Formula, Space group, Case, Functional, Remark, Result, expt.
Ba₂Au₄GeSi₃, P4̄m2, -, r²SCAN, -, DOS at the Fermi level 0.42 per eV per atom, -
La₂Zr₄Ti₂N₉, C2/m, -, PBEsol, -, ΔHf -1.7 eV atom⁻¹, -
CsSrSb, P6₃/mmc, -, MACE-MPA-0 (machine-learned potential), -, Voigt–Reuss–Hill shear modulus 16.19 GPa; Hill Young's modulus EH 39.88 GPa; C11 49.89 GPa; C12 18.01 GPa; C13 16.08 GPa; C33 30.36 GPa, -
indium orthophosphate, C222₁, -, r²SCAN, -, volume 13 Å³/atom, InPO4 (Cmcm): volume 11.75 Å³/atom (diffraction)
CaFe₃F₉, P2₁/m, -, r2SCAN+U, -, C44 22.6 GPa; C55 51.0 GPa; C66 18.1 GPa; C15 -2.9 GPa; C25 5.6 GPa; C35 11.5 GPa, -
EuAuCd, Pnma, -, r²SCAN, -, volume 25 Å³/atom, volume 24.91 Å³/atom (diffraction)
TiFeRuSn, F4̄3m, 99Ru Mössbauer parameters, r²SCAN, -, Ru isomer shift δ (vs. Ru metal) -0.38 mm/s; e²qQ for Ru 0.00 mm/s; main component Vzz of the EFG tensor at Ru -0.011 ×10²¹ V/m²; electric field gradient asymmetry η at the ruthenium nucleus 0.00, -
Li₂YAcTe₄, P2/m, -, r2SCAN+rVV10, -, ΔHf -1.5 eV atom⁻¹, -
Na₃NdEr₂Te₆, C2/m, -, r2SCAN+rVV10 shifted to the HSE06 gap, -, index of refraction at 589 nm for light polarized perpendicular to the ab-plane 2.74; index of refraction along b at a wavelength of 589 nm 3.06; refractive index n along [100] at λ = 589 nm 3.07, -
Fm-3m Na2Te(110) on Pm-3m LaAlO3(110), -, -, r2SCAN+rVV10 with HSE06 band edges, -, VBO (Na₂Te − LaAlO₃) 1.78 eV; CBO (Na₂Te − LaAlO₃) -0.37 eV, -
Li₄SO₃H₄, Pm, -, PBE0, -, theoretical band-gap energy 5.9 eV, -
CoMn₂O₆, C2/m, -, r2SCAN+U+rVV10, -, Co–O nearest-neighbor distance 1.87 Å; Mn–O nearest-neighbor distance 1.89 Å, -
Sr₄Ta₂O₉, P6₃/m, "Oᵢ center, in the growth that favours it most", r2SCAN with HSE06 band edges, further charges may be stable, E_form at the VBM (q = 0) 1.42 eV; E_form at the VBM (q = -1) 3.86 eV; E_form at the VBM (q = -2) 6.45 eV, -
KHgTlTe(110) slab, F4̄3m, 11.3 Å film, HSE06, "doubtful: the cells may differ in a second way, such as a distortion that only some of them made, so their differences needn't come from the stated change", surface ionisation energy 4.1 eV, -
YAgTe₂, P3m1, -, r2SCAN+rVV10, -, u_rms of Ag along c at 298 K 0.143 Å; Ag RMS displacement ⊥ c at 298 K 0.170 Å; u_rms of Y along c at 298 K 0.136 Å; Y RMS displacement ⊥ c at 298 K 0.113 Å; u_rms of Te along c at 298 K 0.114 Å; Te RMS displacement ⊥ c at 298 K 0.120 Å, -
calcium metagermanate garnet, -, "Li_Ca center, site 8c at 0 0 0", r2SCAN with HSE06 band edges, -, (+2/+3) charge transition level above the VBM 0.49 eV; (+2/+3) charge transition level below the CBM 4.09 eV; (−1/0) charge transition level above the VBM 1.53 eV; (−1/0) charge transition level below the CBM 3.05 eV, -